Computed values

CsIO3 (I-43m) / r2SCAN+rVV10 / m*_DOS,e: 1.63 m_e / effective electron mass mn* in the direction of lowest mass: 0.61 m_e / electron effective mass in the heaviest direction: 0.61 m_e / interband spacing to the next-higher band at the electron band edge: 0.00 eV / density of states effective mass of holes mdh: 0.59 m_e / smallest principal effective mass of holes: 0.62 m_e
YbB6 (Pm-3m) / DFT-r2SCAN / compression modulus: 161 GPa; vs measured: bulk modulus = 166 GPa (single crystal, 200 K, ultrasonic)
β-HgS (F-43m) / DFT-r2SCAN / V/N: 26.2 Å3/atom; vs measured: volume = 25.05 Å³/atom (diffraction)
Au₃Bi₂CsK₂ (No. 166) / r2SCAN with spin-orbit coupling / r²SCAN band gap including spin–orbit coupling: 0.76 eV
CuAu-ordered Ga2PAs (P-4m2) / MACE-MPA-0 (machine-learned potential) / C44: 51.81 GPa / Hill-averaged Poisson ratio: 0.269 / HV (empirical estimate): 6.289 GPa / longitudinal sound speed in the polycrystalline material: 5.357 km s⁻¹ / polycrystalline transverse sound velocity: 3.013 km s⁻¹ / Debye characteristic temperature from elastic data: 355.1 K
C₂HfSi (No. 115), (001) biaxial strain, ε = -0.75% / vdW-DF-C09 / theoretical band-gap energy: 0.00 eV
hexagonal tungsten monocarbide (No. 187), pressure: 7.5 GPa / RPBE / average DOS within approximately ±0.2 eV of the Fermi level: 0.142 states/eV per atom / direction-averaged Drude plasma frequency: 3.135 eV / intraband plasma frequency ωp (E ∥ ab): 3.129 eV / bare c-axis plasma frequency ωp,c: 3.146 eV / direction-averaged ρλ: 26.98 10⁻¹⁶ Ω m² / basal-plane ρλ: 25.95 10⁻¹⁶ Ω m²
Li₂Ni₃O₈Rh (No. 12) / r2SCAN+U / mass density: 5.11 g/cm^3 / DOS(EF): 0.316 per eV per atom
PbFCl-type EuOCl (P4/nmm) / r2SCANh / theoretical band-gap energy: 1.51 eV
AsIn₂P (No. 156), silicon-on-arsenic substitution (SiAs) (site 2 of 3), 1 of 9 replaced / DFT (LDA) / theoretical energy gap between occupied and unoccupied states: 0.000 eV
WRe4N (P3m1) / DFT-PBEsol / room-temperature resistivity: 31.7 μΩ·cm
PSScZn (No. 186) / r2SCAN+rVV10 / magnetic moment per atom: 0.00 μB per atom
PdSeS (P21/c), temperature: 300 / Boltzmann equation in r2SCAN+rVV10 / orientation-averaged phonon thermal conductivity at 300 K from r²SCAN Boltzmann transport calculations: 11.48 W/m·K / lowest principal lattice thermal conductivity at 300 K from the phonon Boltzmann equation with r2SCAN force constants: 1.61 W/m·K / r2SCAN BTE coherent share of κ_lat at 300 K: 1 %
NpSe₃ (No. 223) / r2SCAN+rVV10 (remark: the magnetic order is undecided) / largest site-resolved magnetic moment: 3.11 μB / μ_0M_s: 0.42 T / absolute value of the spin polarization at EF: 38 % / E(lowest non-FM order) − E(FM): 2 meV per magnetic atom
CuRuTi₂ (No. 123) / DFT-PBEsol / mass density: 7.698 g/cm^3 / mean nearest-neighbour (NN) spacing: 2.631 Å / a: 3.055 Å / cell parameter along the c axis: 6.017 Å / ⟨d⟩ from the Ti site to its 14 NNs: 2.807 Å
F₆Ni₂Sr (No. 155) / DFT-r2SCAN / magnetic moment per atom: 0.00 μB per atom
AuLi₂Sn (No. 216) / TPSS / average DOS within approximately ±0.2 eV of the Fermi level: 0.254 states/eV per atom / average Fermi velocity: 10.61 10⁵ m/s
I₄KNa₃ (No. 221) / DFT-PBE / effective mass of electrons: 0.30 m_e
KO₅PdSb (No. 12) / r2SCAN+rVV10 / formation energy: -1.29 eV atom⁻¹
zinc-blende ZnS (F-43m) / GW (G0W0@PBE) / theoretical band-gap energy: 3.42 eV; vs measured: band gap = 3.68 eV (zincblende, 300 K)
α-quartz silicon(IV) oxide, uniaxial [0001] strain of +2.4% / PET-MAD-S 1.6 (machine-learned potential) / strain-induced change in total energy: 2.285 meV/atom / longitudinal stress in uniaxial tension (+) or compression (−): 2.412 GPa
rocksalt yttrium monosulphide (No. 225) / PET-OMAD-S (machine-learned potential) / Hill-averaged Poisson ratio: 0.315 / longitudinal sound speed in the polycrystalline material: 5.518 km s⁻¹ / polycrystalline transverse sound velocity: 2.870 km s⁻¹ / Debye characteristic temperature from elastic data: 350.5 K; vs measured: Poisson's ratio = 0.284 (single crystal, isotropic average of ultrasonic single-crystal elastic constants), longitudinal speed of sound = 5.794 km/s (single crystal, isotropic average of ultrasonic single-crystal elastic constants), transverse speed of sound = 3.18 km/s (from the elastic constants, on a single crystal), Debye temperature = 370 K (from elastic constants, calculated from measured sound velocities, sound velocity)
LaWN3 (R3c) / DFT-HSE06 / theoretical Eg^dir: 2.27 eV / theoretical electronic band gap Eg with SOC included: 1.94 eV; vs measured: smallest direct gap = 2.2 eV (powder), band gap = 1.2 eV (powder)
GeNbSn₄Th₃ (No. 63) / DFT-r2SCAN / V/N: 26.0 Å3/atom
GdB4 (P4/mbm) / DFT-r2SCAN / magnetic moment per atom: 0.00 μB per atom
SSeZr (No. 156), two-dimensional (2D) nanosheet, 1-layer slab / PET-MAD-S 1.6+D3(BJ) (machine-learned potential) / cleavage energy Ecl: 0.35 J/m²
Ba3Pt2Zn2As4 (P-3m1) / r2SCAN+rVV10 / magnetic moment per atom: 0.00 μB per atom
InScN2 (R3m) / DFT-PBEsol / lowest zone-center optical phonon frequency (negative if imaginary): 106.3 cm-1 / relative permittivity εr (electronic contribution, averaged over directions): 7.104 / directionally averaged lattice thermal conductivity κL at 300 K: 60.76 W/m·K / 300 K lattice thermal conductivity (LTC) transverse to the c axis: 72.32 W/m·K / κL,c(300 K): 37.65 W/m·K / directionally averaged lattice thermal conductivity at 300 K without isotope scattering: 61.06 W/m·K
B₄BaRu₄Th (No. 22) / DFT-r2SCAN / mass density: 8.84 g/cm^3 / energy relative to competing phases: 98 meV/atom / energy of cohesion: 6.22 eV atom⁻¹ / DOS(EF): 0.40 per eV per atom
CdLaZn (No. 187) / DFT-PBEsol / formation energy: -0.33 eV atom⁻¹
AuCu3-type In₃Y (No. 221), pressure: 8 GPa / DFT-PBEsol / a: 4.417 Å / mass density: 8.352 g/cm^3 / mean nearest-neighbour (NN) spacing: 3.123 Å / d_min(In–first shell): 3.123 Å / longest In–neighbour distance in the first coordination sphere: 3.123 Å / volumetric strain: -9.460 %; vs measured: In3Y (Pm-3m) at ambient pressure: a = 4.593 Å
Be2N (Fm-3m) / DFT-PBE / mass density: 2.47 g/cm^3 / energy relative to competing phases: 1061 meV/atom / energy of cohesion: 4.07 eV atom⁻¹ / DOS(EF): 0.27 per eV per atom